DFT results

a hybrid's calculation of manganese's light (HSE06 ΔSCF on r2SCAN+U's structure, scaled to measurement) predicts that perovskite cadmium hafnate has an emission energy Eem of Mn²⁺ of 1.99 eV.
a hybrid's calculation of manganese's light (HSE06 ΔSCF on r2SCAN+U's structure, scaled to measurement) gives titanite-type TaAlCaO5 an emission energy Eem of Mn²⁺ of 2.078 eV.
a hybrid's calculation of manganese's light (HSE06 ΔSCF on r2SCAN+U's structure, scaled to measurement) gives orthoenstatite-type magnesium metagermanate an emission energy Eem of Mn²⁺ of 1.818 eV.
a hybrid's calculation of manganese's light (HSE06 ΔSCF on r2SCAN+U's structure, scaled to measurement) gives triclinic CaSiF6 (calcium fluorosilicate) (space group #2) an emission energy Eem of Mn²⁺ of 2.27 eV.
a hybrid's calculation of manganese's light (HSE06 ΔSCF on r2SCAN+U's structure, scaled to measurement) gives Mg2ZnS3 (space group Cmc21) an emission energy Eem of Mn²⁺ of 2.189 eV.
a hybrid's calculation of manganese's light (HSE06 ΔSCF on r2SCAN+U's structure, scaled to measurement) gives orthorhombic Zn2O3H3Cl (space group #62) (remark: relaxed in a mixed state, so perhaps too high) an emission energy Eem of Mn²⁺ of 1.35 eV.
a hybrid's calculation of manganese's light (HSE06 ΔSCF on r2SCAN+U's structure, scaled to measurement) gives tetragonal ZnCs3Cl5 (space group #140) an emission energy Eem of Mn²⁺ of 2.25 eV.